First-principles data

MnNb6Ru5 (Immm) was studied in r2SCAN, where its energy of formation equals -0.20 eV/atom.
Within HSE06, tetragonal barium tungsten oxide is found to have an energy of formation of -2.69 eV/atom. As measured, BaWO4 (I41/a) has a formation enthalpy of -407 kcal/mol, or -2.94 eV/atom (298 K).
KCaBr3 (R-3) was studied in PBEsol, where its energy of formation equals -2.07 eV/atom.
Cd2HgMg3Se6 (P3m1) was studied in PET-MAD-S 1.6 (machine-learned potential), where its energy of formation equals -1.03 eV/atom.
Within r2SCAN+rVV10, a random alloy of PbxLa1−xS (x = 0.733) (Fm-3m) (remark: The cell didn't keep the structure that is given, since its atoms lie 0.37 Å (rms) from their sites and it was strained by 5%, so its values are those of a distorted form) is found to have an energy of formation of -1.13 eV/atom.
Ge5P6Se18Sr (Pc) was studied in r2SCAN+rVV10, where its energy of formation equals -0.32 eV/atom.
GePbSi2 (Cm) was studied in r2SCAN, where its energy of formation equals 0.26 eV/atom.
CuAl2-type NiZr2 was studied in r2SCAN+D3, where its energy of formation equals -0.31 eV/atom. Measurements on it find a formation enthalpy of -93.5 kJ/mol (by direct synthesis calorimetry).
Al2LaLiPt2 (P-3m1) was studied in PBEsol, where its energy of formation equals -0.93 eV/atom.
Ga3Mg2Zn2 (C2/m) was studied in r2SCAN, where its energy of formation equals -0.04 eV/atom.
CsCu2I3 (Cmcm) was studied in revTPSS, where its energy of formation equals -0.57 eV/atom.
Be2H6Mg (P21/c) was studied in r2SCAN, where its energy of formation equals -0.10 eV/atom.
Within PET-OMAD-S (machine-learned potential), CdMgP4Sn2 (I-4) is found to have an energy of formation of -0.19 eV/atom.
Within PET-OMat-S (machine-learned potential), As2Be2Zn (P3m1) is found to have an energy of formation of 0.01 eV/atom.
Ag2O5PtZr (C2/m) was studied in r2SCAN, where its energy of formation equals -1.42 eV/atom.
BeCd5S3Se3 (P3m1) was studied in MS1 (remark: doubtful: it includes the strain energy of another functional's geometry), where its energy of formation equals -0.63 eV/atom.